Hg2P2O7·2H2O (P-1) was studied in DFT-r2SCAN, where its volume per atom equals 11 A^3/atom. Experiment gives it a volume of 11.19 Å³/atom (diffraction).
Sr2Pd3InGa4 (No. 115) was studied in DFT-r2SCAN, where its volume per atom equals 21 A^3/atom.
Within MACE-MPA-0 (machine-learned potential), BaBiO3 (No. 225) is found to have a volume per atom of 17 A^3/atom. Experimentally, BaBiO3 (C2/m) has a volume of 16.42 Å³/atom (diffraction).
Within r²SCAN+rVV10, NaSi (No. 15) is found to have a volume per atom of 23 A^3/atom. Experiment gives NaSi (C2/c) a volume of 24.23 Å³/atom (293 K, diffraction).
Within DFT-PBEsol, Ca4H6BrCl (No. 12) (uniaxial [010] strain of +1.5%) is found to have a volume per atom of 14 A^3/atom.
Within DFT-r2SCAN, Li2BaZn2Si2 (No. 166) is found to have a volume per atom of 20 A^3/atom.
Hg2CuSbS4 (No. 121) was studied in DFT-r2SCAN, where its volume per atom equals 25 A^3/atom.
Ca(SCN)2 (C2/c) was studied in r²SCAN+rVV10, where its volume per atom equals 17 A^3/atom. When it is measured, the volume is 17.37 Å³/atom (diffraction).
Zr2N2Po (No. 15) was studied in DFT-r2SCAN, where its volume per atom equals 19 A^3/atom.
NbPt8Al2 (No. 12) was studied in DFT-r2SCAN, where its volume per atom equals 15 A^3/atom.
Within DFT-r2SCAN, Ti2Ni2IrPtAl2 (P-4m2) is found to have a volume per atom of 14 A^3/atom.
Ni2HfGeO6 (No. 146) was studied in r²SCAN+U, where its volume per atom equals 10 A^3/atom.
Nb2MoRu (No. 225) was studied in PET-OMat-S (machine-learned potential), where its volume per atom equals 16 A^3/atom.
NiPO4 (No. 14) was studied in r²SCAN+U, where its volume per atom equals 15 A^3/atom.
Sc3Sb2Te (No. 71) was studied in r²SCAN+rVV10, where its volume per atom equals 25 A^3/atom.
hexagonal HgO (under biaxial strain of +1.5% in the (11-20) plane) was studied in r²SCAN+D3(BJ), where its volume per atom equals 17 A^3/atom. Experiment gives unstrained HgO (Imm2) a volume of 16.13 Å³/atom (diffraction).
LiS8 (No. 5) was studied in SCAN+rVV10, where its volume per atom equals 21 A^3/atom.
Ba2YGaTe5 (No. 36) was studied in r²SCAN+rVV10, where its volume per atom equals 35 A^3/atom. In the lab, it shows a volume of 34.73 Å³/atom (153 K, diffraction).
Within DFT-PBEsol, MoFe2Ni5 (No. 139) (remark: doubtful) is found to have a volume per atom of 11 A^3/atom.
ThTe2I2 (No. 2) was studied in r²SCAN+rVV10, where its volume per atom equals 41 A^3/atom. As measured, ThTe2I2 (C2/m) has a volume of 39.44 Å³/atom (diffraction).
Within Stillinger-Weber (force field), zinc-blende ZnS (F-43m) is found to have a volume per atom of 20 A^3/atom. When it is measured, the volume is 19.84 Å³/atom (diffraction).
Within rVV10, VTiMoS6 (P3m1) is found to have a volume per atom of 19 A^3/atom.
Within DFT-PBEsol, GeS2 (No. 122) is found to have a volume per atom of 23 A^3/atom. When it is measured, the volume is 22.88 Å³/atom (diffraction).
Pb4GeTe5 (No. 166) was studied in DFT-r2SCAN, where its volume per atom equals 33 A^3/atom.